With DFT-HSE06, we obtain for Nb$_2$O$_5$ (space group C2, #5) a calculated energy band gap of 3.7 eV. As measured, Nb2O5 (phase not stated) has a band gap of 3.4 eV (approximate).

With DFT-r2SCAN, we obtain for β1-Cu$_3$Al (space group Fm$\bar{3}$m, #225) (+2.4% biaxial strain in the (001) plane) a calculated energy band gap of 0.0 eV.

With DFT-PBEsol, we obtain for LiNiBC (space group P4/nmm, #129) (on the lattice of YNiBC) an average distance from each atom to its closest neighbor of 1.781 Å and an average of the 5 shortest interatomic distances from the Li site of 2.472 Å.

With HSE06+D3, we obtain for LiAuS (space group Cmcm, #63) an E$_{form}$ of -0.7 eV/atom.

Calculations on ZnTe (space group F-43m) (+3% biaxial strain in the (001) plane) with DFT-PBEsol yield a V/N of 29 A^3/atom. As measured, unstrained ZnTe (F-43m) has a volume of 28.22 Å³/atom (diffraction).

With PBEsol+DMFT at 600 K, paramagnetic, we obtain for O'3-NaNiO2 (space group C2/m) (double counting: following, kelvin: 600) a DMFT band gap in the paramagnetic phase of 0.0 eV, a largest long-lived local moment along one axis in paramagnetic DMFT of 1.0 μB and a largest single-axis instantaneous local moment from dynamical mean-field theory of 1.35 μB.

Calculations on Cs$_2$BH$_4$ (space group P3m1, #156) with r²SCAN+rVV10 yield a V/N of 30 A^3/atom.

Calculations on B$_3$N$_2$P (space group I$\bar{4}$m2, #119) (-1% biaxial strain in the (100) plane) with PBEsol on HSE06 bands+SOC (remark: doubtful) yield a hole mobility μ$_h$ at 300 K (averaged over directions) of 196.5 cm²/Vs and a hole mobility μ$_h$ normal to the plane of strain at 300 K of 10.60 cm²/Vs.

Calculations on Fe$_3$ZnAl$_2$ (space group C2/m, #12) with DFT-r2SCAN yield a D$_{calc}$ of 6.23 g cm⁻³, an E$_{compound}$ − E$_{competing}$ phases of 12 meV atom⁻¹, a cohesive energy of 3.96 eV/atom and a DOS at E$_F$ of 0.40 per eV per atom.

With DFT-r2SCAN, we obtain for GdTiVN$_4$ (space group Amm2, #38) a maximum local moment m$_{max}$ of 6.86 μB, a magnetic polarization J of 1.08 T, a magnitude of the spin polarization at the Fermi level of 32 % and an energy of the lowest non-ferromagnetic order relative to the ferromagnetic state of 1 meV per magnetic atom.

With DFT-PBE, we obtain for D022 VAl$_3$ (-0.8% uniaxial strain along [110]) a Fermi velocity averaged over the Fermi surface of 2.162 10⁵ m/s, a strain energy per atom of 0.851 meV atom⁻¹ and a uniaxial stress (+ tensile, − compressive) of -2.370 GPa.

With r²SCAN, for the best-conducting or the mean polarisation, we obtain for half-Heusler MgNiSb (space group F$\bar{4}$3m, #216) a lowest plasmon energy for the most conductive or the average polarisation of 2.11 eV.

With DFT-r2SCAN, we obtain for Ta2RuB2 (space group I4/mmm) a V/N of 13 A^3/atom.

With an independent-particle absorption spectrum (r²SCAN+D4, shifted to HSE06's gap), we obtain for WO$_2$Cl$_2$ (space group Fmm2, #42) an ion-clamped dielectric constant within the independent-particle approximation (IPA) of 4.47, a zero-frequency birefringence at the independent-particle level of 0.278, an independent-particle refractive index in the long-wavelength limit of 2.11 and a calculated energy of the absorption threshold above the fundamental gap of 0.03 eV.

With DFT-HSE06, we obtain for Li2MgGe (space group F-43m) a V/N of 16 A^3/atom.

Calculations on TiN (+2% uniaxial strain along [111]) with RPBE yield a density of electronic states g(E) within roughly 0.2 eV on either side of the Fermi level of 0.452 states/eV per atom, a Fermi velocity averaged over the Fermi surface of 6.626 10⁵ m/s, an intraband plasma frequency ω$_p$ (isotropic average) of 7.404 eV, a Drude ħω_p (ab-plane component) of 7.484 eV, a Drude plasma energy ħω_p along the c axis of 7.241 eV and a bulk resistivity × MFP, directional mean of 6.184 10⁻¹⁶ Ω m². Experimentally, unstrained TiN (Fm-3m) has a plasma energy of 7 eV.